Computed values

We ran DFT (r2SCAN) on Ir2FeSn (I4/mmm) and found that its volume is 15.2 A^3/atom.

We ran DFT (r2SCAN) on Li2LaPuO2Se2 (P4mm) and found that its volume is 18.5 A^3/atom.

When HfZrPt12In2 (I4/mmm) (under biaxial strain of +3% in the (110) plane) is calculated with PET-MAD-S 1.6 (machine-learned potential), the volume is 16.7 A^3/atom.

When Nb3InO9 (P6mm) is calculated with DFT (r2SCAN), the volume is 14.5 A^3/atom.

We ran DFT (r2SCAN) on ordered Ta0.5Nb0.5 (Fd-3m) and found that its volume is 18.0 A^3/atom.

When a random solid solution of Mn5Si0.75Ge2.25 (P63/mcm) is calculated with DFT (r2SCAN), the volume is 13.6 A^3/atom.

We ran WC on HfIr (P4/mmm) and found that its volume is 17.1 A^3/atom.

When Co2Pd2Fe (I4mm) is calculated with EAM (force field), the volume is 12.8 A^3/atom.

We ran TM on ZrNbMo2Ge2 (P4mm) and found that its volume is 16.8 A^3/atom.

We ran DFT (r2SCAN) on K3B5O8(OH)2 (Fdd2) and found that its volume is 12.7 A^3/atom.

We ran DFT (LDA) on InGaSTe (Pm) (-1% biaxial strain in the (001) plane) and found that its volume is 24.9 A^3/atom.

We ran BEEF-vdW on Mo2PtNi (Pmm2) and found that its volume is 14.5 A^3/atom.

When LiAgAl2S4 (I-4) is calculated with r²SCANh, the volume is 20.5 A^3/atom.

We ran SevenNet-l3i5 (machine-learned potential) on Fe4Co4PtNi (Amm2) (uniaxial [001] strain of -3%) and found that its volume is 11.5 A^3/atom.

Experiment gives NaF (Fm-3m) a volume of 12.49 Å³/atom (341 K, diffraction). We ran r²SCAN+D3 on rocksalt NaF and found that its volume is 11.9 A^3/atom.

We ran r²SCAN+rVV10 on KAg2SbSe4 (I-42m) and found that its volume is 27.9 A^3/atom.